First-principles data

With DFT (r2SCAN), we obtain for tetragonal AcLaLi2F8 (I-4, tetragonal) a calculated band gap E_g of 7.54 eV.
With DFT (r2SCAN), we obtain for TiMo2Cr (F-43m) a calculated band gap E_g of 0.00 eV.
With hybrid DFT (HSE06), we obtain for SrCa2Au (P4mm) a calculated band gap E_g of 0.00 eV.
Calculations on triclinic TlRbGeO2S (P-1, triclinic) with hybrid DFT (HSE06) yield a calculated band gap E_g of 3.14 eV.
Calculations on monoclinic TiPrCsSe4 (P21/m, monoclinic) with hybrid DFT (HSE06) (remark: 4f levels left out) yield a calculated band gap E_g of 2.52 eV.
With hybrid DFT (HSE06), we obtain for triclinic LiAlPO4F (P-1, triclinic) a calculated band gap E_g of 8.14 eV.
With hybrid DFT (HSE06), we obtain for monoclinic Al4Ga3TlI16 (P2, monoclinic) a calculated band gap E_g of 3.87 eV.
Calculations on monoclinic In2H2Te2SO11 (C2/c, monoclinic) with hybrid DFT (HSE06) yield a calculated band gap E_g of 5.11 eV.
With r2SCANh, we obtain for tetragonal GaNaSe2 (I-42d, tetragonal) a calculated band gap E_g of 2.97 eV.
Calculations on CoPt2 (P-3m1) with DFT (r2SCAN) yield a calculated band gap E_g of 0.00 eV.
Calculations on tetragonal MnK2Cl4Br2(101) surface (I4/mmm, tetragonal) (17.0-Å-thick slab) with hybrid DFT (HSE06) yield a calculated band gap E_g of 1.54 eV.
With r2SCAN+U, we obtain for monoclinic PuTl2CsCl6 (P21/c, monoclinic) a calculated band gap E_g of 2.01 eV.
Calculations on sulvanite-type copper tantalum sulfide with hybrid DFT (HSE06) yield a calculated band gap E_g of 2.93 eV. When it is measured, the optical gap is 2.7 eV (at an unstated temperature, by optical absorption).
Calculations on monoclinic MoTa3Ti (Cm, monoclinic) with DFT (r2SCAN) yield a calculated band gap E_g of 0.00 eV.
With hybrid DFT (HSE06), we obtain for a disordered solid solution of (InxGa1−x)2O3 (x = 0.25) (R-3c, rhombohedral) a calculated band gap E_g of 3.82 eV. When In0.5Ga1.5O3 (alloy) is measured, the band gap is 4.55 eV (PLD film).
Calculations on orthorhombic HgCdZn2S3Se (Amm2, orthorhombic) (+0.75% biaxial strain parallel to (100)) with ωB97X yield a calculated band gap E_g of 5.96 eV.